We ran DFT-r2SCAN on antiperovskite Mg3AsN [Pm-3m] (remark: has imaginary modes; without LO-TO splitting) and found that its top optical phonon is 560 cm-1.
We ran PET-OMat-S (machine-learned potential) on CdFeHf2 [P4/mmm] (remark: without LO-TO splitting) and found that its top optical phonon is 161 cm-1.
When HfPtNiSi2 [I-4m2] is calculated with PET-OMat-S (machine-learned potential) (remark: without LO-TO splitting), the top optical phonon is 529 cm-1.
We ran r²SCAN+rVV10 on CsGeS4Sm [P2_12_12_1] (remark: without LO-TO splitting) and found that its top optical phonon is 425 cm-1.
When Pb7SnTe8 [Fm-3m] is calculated with r²SCAN+rVV10 (remark: without LO-TO splitting), the top optical phonon is 111 cm-1.
We ran MACE-MPA-0 (machine-learned potential) on OSn2Zr6 [P-3m1] (remark: without LO-TO splitting) and found that its top optical phonon is 394 cm-1.
When CsF4O2OsRb [Cm] (biaxially strained by +3% in the (001) plane, cell otherwise fixed) is calculated with DFT-PBEsol (remark: without LO-TO splitting), the top optical phonon is 927 cm-1.
We ran DFT-PBEsol on Mg3S2Se4Zn3 [Cm] (+2% [010] uniaxial strain, lateral dimensions fixed) (remark: without LO-TO splitting) and found that its top optical phonon is 334 cm-1.
We ran HSE06+D3 on NaSbTe2 [R-3m] (remark: without LO-TO splitting) and found that its top optical phonon is 182 cm-1.
When ilmenite-type LiNbO3 (+4.5% [1-100]/[11-20] shear strain) is calculated with DFT-r2SCAN (remark: without LO-TO splitting), the top optical phonon is 791 cm-1. Measurements on unstrained LiNbO3 (R-3) find a highest zone-centre phonon of 738 cm⁻¹ (powder, Raman scattering).
When FePtSn2Ta2 [I-42d] is calculated with DFT-r2SCAN (remark: without LO-TO splitting), the top optical phonon is 288 cm-1.
When GeTi [Cmmm] is calculated with PET-OMat-S (machine-learned potential) (remark: without LO-TO splitting), the top optical phonon is 297 cm-1.
We ran DFT-PBEsol on Al2MoPt [P4/mmm] (-1% isotropic strain within the (001) plane) (remark: without LO-TO splitting) and found that its top optical phonon is 363 cm-1.
When CuKO [I4/mmm] (biaxially strained by +3% in the (001) plane, cell otherwise fixed) is calculated with DFT-PBEsol (remark: without LO-TO splitting), the top optical phonon is 582 cm-1.
When Be3Zn3SeTe5 [P3m1] is calculated with DFT-r2SCAN (remark: without LO-TO splitting), the top optical phonon is 509 cm-1.
When AgInTe2 [I-42m] (-0.5% isotropic strain within the (110) plane) is calculated with DFT-PBEsol (remark: without LO-TO splitting), the top optical phonon is 213 cm-1. In experiments on unstrained AgInTe2 (I-42d), the highest zone-centre phonon is 168 cm⁻¹ (far-infrared reflectivity).
When AgAuPd2Si4Sr2 [C222] is calculated with DFT-PBEsol (remark: without LO-TO splitting), the top optical phonon is 361 cm-1.
We ran DFT-PBEsol on Ir7Ti [Fm-3m] (+2% isotropic strain within the (001) plane) (remark: without LO-TO splitting) and found that its top optical phonon is 207 cm-1.
When As2O8Pb3 [R-3m] is calculated with DFT-r2SCAN (remark: has imaginary modes; without LO-TO splitting), the top optical phonon is 839 cm-1.
We ran PET-OMat-S (machine-learned potential) on MoP2 [Cmc2_1] (remark: without LO-TO splitting) and found that its top optical phonon is 499 cm-1.
When Mg3Se2Te [Immm] is calculated with SevenNet-l3i5 (machine-learned potential) (remark: without LO-TO splitting), the top optical phonon is 221 cm-1.
When O8P2SrTi [C2/m] is calculated with r²SCAN+D3(BJ) (remark: without LO-TO splitting), the top optical phonon is 1201 cm-1.
We ran MACE-MPA-0 (machine-learned potential) on CoGaGe [Pnma] (remark: without LO-TO splitting) and found that its top optical phonon is 277 cm-1.
When As2BiLu6Sb3 [C2/m] is calculated with MACE-MPA-0 (machine-learned potential) (remark: without LO-TO splitting), the top optical phonon is 166 cm-1.
When BaF7Ta [Pa-3] is calculated with DFT-r2SCAN (remark: without LO-TO splitting), the top optical phonon is 649 cm-1.
When Ba4BiOP [I4mm] (+1.5% [100]/[001] shear strain) is calculated with DFT-PBEsol (remark: without LO-TO splitting), the top optical phonon is 290 cm-1.
When trigonal Se [P3_121] (-1% isotropic strain within the (10-10) plane) is calculated with r²SCAN+D3(BJ) (remark: without LO-TO splitting), the top optical phonon is 236 cm-1. In experiments on unstrained Se (trigonal, P3121), the highest zone-centre phonon is 237 cm⁻¹ (A1 mode, Raman scattering).
We ran DFT-r2SCAN on Mg2Zn2SeTe3 [Cm] (on the lattice of Mg2Zn2STe3) (remark: without LO-TO splitting) and found that its top optical phonon is 309 cm-1.
We ran DFT-r2SCAN on MgO9P3 [Cc] (remark: without LO-TO splitting) and found that its top optical phonon is 1308 cm-1.
We ran rev-vdW-DF2 on As3Sn4 [R-3m] (remark: without LO-TO splitting) and found that its top optical phonon is 164 cm-1. As measured, As3Sn4 (R3m) has a highest zone-centre phonon of 178 cm⁻¹ (single crystal, polarized Raman).
We ran DFT-r2SCAN on BeFH [I2_12_12_1] (-2% isotropic strain within the (100) plane) (remark: without LO-TO splitting) and found that its top optical phonon is 2059 cm-1.
We ran r²SCAN+U on MnNOSi [Pca2_1] (remark: without LO-TO splitting) and found that its top optical phonon is 974 cm-1.